Computed values

DFT-PBEsol run on hexagonal KSnP (space group P6₃mc) finished: Debye characteristic temperature from elastic data = 253.2 K
PBEsol with the coupling to phonons run on tetragonal Na₂AgCd₅ (space group I4/mmm) finished: electronic heat capacity coefficient γel = 9.51 mJ/(mol K²)
DFT-r2SCAN run on tetragonal TaVOs (space group I4mm) finished: incompressibility = 273 GPa
DFT-HSE06 run on tetragonal Rb₂(N₃)I (space group P4/mbm) finished: calculated lowest direct bandgap = 5.36 eV
PBEsol+D3(BJ) run on 2H-cadmium iodide finished: electron effective mass m* = 0.38 m_e
r2SCAN+rVV10 run on orthorhombic CsK₄Br₅ (space group Pmmn) finished: D_calc = 3.06 g/cm^3, energy relative to competing phases = 19 meV/atom, cohesive energy per atom = 3.16 eV/atom
DFT-PBE run on orthorhombic YCo₂BeB₅ (space group Imm2) finished: total magnetic moment per atom = 0.00 μB/atom
DFT-HSE06 run on monoclinic bismuth tantalate (space group P2/c) finished: calculated lowest direct bandgap = 3.97 eV [experiment: BiTaO4 (P-1): band gap = 3.06 eV (powder, UV-vis diffuse reflectance)]
MACE-MPA-0+D3(BJ) (machine-learned potential) run on β-gallium selenide, two-dimensional structure, 2 monolayers finished: cleavage energy = 0.34 J/m2
r2SCAN+U run on triclinic LiMnVO₅ (space group P-1) finished: calculated lowest direct bandgap = 2.05 eV
DFT-PBE run on Sc3Pt4Al4 (space group Immm) finished: volume per atom = 17.8 Å3/atom
DFT-PBE run on orthorhombic H₃PO₂ (space group P2₁2₁2) finished: ΔEf = -0.97 eV/atom [experiment: formation enthalpy = -144.5 kcal/mol (relative to white phosphorus)]